r2SCAN gives Hf1 Ir6 Zr1 in P4/mmm an average volume per atom of 15.4 Å³ per atom.
PBEsol predicts that Ca5 Ir3 S12 in P$\bar{6}$2m has an average volume per atom of 19.5 Å³ per atom.
LAK predicts that MoTaV2Ge2 in P4mm has an average volume per atom of 15.4 Å³ per atom.
r2SCAN gives a random alloy of Cu1.083Ag1.917PSe4 in Pmn21 an average volume per atom of 22.9 Å³ per atom.
HSE06 gives Mg2Zn3 in R-3m an average volume per atom of 18.2 Å³ per atom.
r2SCAN+rVV10 predicts that Rh2SiSe5 in Cm has an average volume per atom of 20.6 Å³ per atom.
PBEsol predicts that Al2 As3 In2 Sb1 in Fmm2 has an average volume per atom of 26.9 Å³ per atom.
PET-OMat-S+D3(BJ) (machine-learned potential) gives Cd1 Cl2 H8 N4 in C2/m an average volume per atom of 10.2 Å³ per atom.
r2SCAN+U gives LaCuFeO4(O2) in P1 an average volume per atom of 13.8 Å³ per atom.
PET-OMat-S (machine-learned potential) predicts that mercuric fluorosilicate (HgSiF$_6$) in R$\bar{3}$ has an average volume per atom of 13.8 Å³ per atom.
r2SCAN predicts that Co3 Fe3 Si3 Ta1 Ti2 in Imm2 has an average volume per atom of 11.8 Å³ per atom.
r2SCAN+SOC gives As1 Ca1 N1 Pt1 in P4/nmm an average volume per atom of 17.0 Å³ per atom.
HSE06 gives Ti3 W1 in Pm$\bar{3}$n an average volume per atom of 16.5 Å³ per atom.
r2SCAN predicts that Co4 Cr3 Ge2 in P$\bar{3}$m1 (remark: doubtful) has an average volume per atom of 11.5 Å³ per atom.
In the lab, MgGeO3 (C2/c) shows a volume of 10.88 Å³/atom (293 K, diffraction). MACE-MPA-0+D3(BJ) (machine-learned potential) predicts that magnesium metagermanate (MgGeO$_3$) in P4mm has an average volume per atom of 11.2 Å³ per atom.
r2SCAN gives Cu4 Ga1 Sn1 in Cmcm an average volume per atom of 14.2 Å³ per atom.
r2SCAN gives Zr2PtSi2 in Immm an average volume per atom of 16.9 Å³ per atom.
r2SCAN gives Cd1 Hg1 Te4 Zn2 in P$\bar{4}$m2 an average volume per atom of 31.8 Å³ per atom.
SCAN+rVV10 gives S4 Sn3 Te2 in P3m1 ((0001) plane strained biaxially by +1%) an average volume per atom of 26.3 Å³ per atom.
PET-OMat-S (machine-learned potential) gives Al2 As1 In3 N2 P2 in Pm (uniaxial [001] strain of +2%) an average volume per atom of 20.2 Å³ per atom.
HSE06 gives La1 Pd1 Pt1 Sc1 Zn4 in Amm2 (remark: doubtful: it relaxed to a cell whose proportions differ from the given one's by over 8%) an average volume per atom of 18.9 Å³ per atom.
As measured, SrBPO5 (P3221) has a volume of 11.75 Å³/atom (diffraction). HSE06 gives strontium borophosphate (SrBPO$_5$) in P3$_1$ an average volume per atom of 11.7 Å³ per atom.
r2SCAN predicts that Cr2 Cs1 O8 Pm1 in P$\bar{3}$m1 has an average volume per atom of 20.5 Å³ per atom.
PET-OMat-S (machine-learned potential) gives Li2InGaSe4 in I-4 (+2% uniaxial strain along [001]) an average volume per atom of 25.7 Å³ per atom.
SevenNet-0 (machine-learned potential) predicts that Au3SeF2 in Immm has an average volume per atom of 19.3 Å³ per atom.
r2SCAN gives Bi6 Cr1 O12 in R$\bar{3}$ an average volume per atom of 14.7 Å³ per atom.
r2SCAN gives O7 Sr3 Ta1 Ti1 in I4mm an average volume per atom of 13.5 Å³ per atom.
LDA predicts that Ca6 Ge1 O2 Si1 in P4/mmm has an average volume per atom of 19.5 Å³ per atom.
HSE06 gives Mn2 Nb3 Pd1 in P4/mmm an average volume per atom of 14.9 Å³ per atom.
OFR2 gives Cl1 H1 Tl2 in P4/mmm an average volume per atom of 27.5 Å³ per atom.
PET-OMAD-S (machine-learned potential) gives Pb5 S3 Sn1 Te3 in P3m1 an average volume per atom of 29.0 Å³ per atom.
r2SCAN predicts that Ca1 Fe1 O6 Sb2 in R3 (remark: doubtful: the cell isn't fully relaxed) has an average volume per atom of 13.7 Å³ per atom.